Calculated properties

We ran DFT-r2SCAN on Nb2O5 in No. 12 (remark: doubtful: two programs disagree under PBEsol) and found that its c lattice constant is 5.482 Å. We ran DFT-r2SCAN on RuNbTa2 in No. 123 ((100) in-plane biaxial strain of -0.75%) and found that its c lattice constant is 3.185 Å, its density is 13.96 g/cm^3, its average distance from each atom to its closest neighbor is 2.765 Å, its shortest bond length from Ru to its first coordination sphere is 2.765 Å, its longest Ru–neighbour distance in the first coordination sphere is 2.794 Å and its perpendicular strain ε_⊥ along the (100) normal is 0.787 %. When InAuNi2 in No. 123 ((100) in-plane biaxial strain of +0.75%) is calculated with DFT-r2SCAN, the c lattice constant is 3.612 Å, the density is 12.28 g/cm^3, the average distance from each atom to its closest neighbor is 2.686 Å, the shortest bond length from In to its first coordination sphere is 2.686 Å, the longest In–neighbour distance in the first coordination sphere is 2.834 Å and the perpendicular strain ε_⊥ along the (100) normal is -0.808 %. We ran DFT-r2SCAN on SnGeSe2 in No. 166 (+3% uniaxial deformation along [11-20]) and found that its c lattice constant is 40.05 Å, its density is 5.811 g/cm^3, its average distance from each atom to its closest neighbor is 2.888 Å, its shortest bond length from Sn to its first coordination sphere is 2.972 Å, its longest Sn–neighbour distance in the first coordination sphere is 2.999 Å and its average transverse strain is -0.812 %. We ran DFT-PBEsol on NiBaF6 in No. 148 (remark: doubtful) and found that its c lattice constant is 14.20 Å. When NbAuAl2 in P4/mmm (-2% biaxial strain in the (100) plane) is calculated with DFT-r2SCAN, the c lattice constant is 3.682 Å, the density is 9.061 g/cm^3, the average distance from each atom to its closest neighbor is 2.739 Å, the shortest bond length from Al to its first coordination sphere is 2.739 Å, the longest Al–neighbour distance in the first coordination sphere is 2.926 Å and the perpendicular strain ε_⊥ along the (100) normal is 1.910 %. As measured, unstrained Al4SiC4 (hexagonal, P63mc) has a density of 3.03 g/cm³. As measured, unstrained Al4SiC4 (hexagonal wurtzite-type Al4SiC4, P63mc) has a = 3.281, c = 21.704 Å (single crystal, XRD and TEM). When hexagonal Al4SiC4 (+0.75% uniaxial deformation along [11-20]) is calculated with DFT-r2SCAN, the c lattice constant is 21.67 Å, the density is 3.019 g/cm^3, the average distance from each atom to its closest neighbor is 1.937 Å, the shortest bond length from Al to its first coordination sphere is 1.909 Å and the average transverse strain is -0.148 %. When Pb3SnO6 in R-3 (+1% uniaxial strain along [11-20]) is calculated with DFT-r2SCAN, the c lattice constant is 14.17 Å, the density is 9.605 g/cm^3, the average distance from each atom to its closest neighbor is 2.175 Å, the shortest bond length from Sn to its first coordination sphere is 2.069 Å, the longest Sn–neighbour distance in the first coordination sphere is 2.074 Å and the average transverse strain is -0.319 %. When ZrRhAl5 in P4/mmm (-0.8% biaxial strain in the (100) plane) is calculated with DFT-r2SCAN, the c lattice constant is 6.700 Å, the density is 4.700 g/cm^3, the average distance from each atom to its closest neighbor is 2.595 Å, the shortest bond length from Al to its first coordination sphere is 2.477 Å, the longest Al–neighbour distance in the first coordination sphere is 2.945 Å and the perpendicular strain ε_⊥ along the (100) normal is 0.379 %. When GaPbTlF6 in No. 143 is calculated with DFT-PBEsol (remark: doubtful), the c lattice constant is 5.190 Å. We ran DFT-r2SCAN on Cu4Mg2CaSr in No. 123 (+2% uniaxial deformation along [100]) and found that its c lattice constant is 26.52 Å, its density is 4.505 g/cm^3, its average distance from each atom to its closest neighbor is 2.733 Å, its shortest bond length from Cu to its first coordination sphere is 2.469 Å, its longest Cu–neighbour distance in the first coordination sphere is 2.762 Å and its average transverse strain is -0.729 %.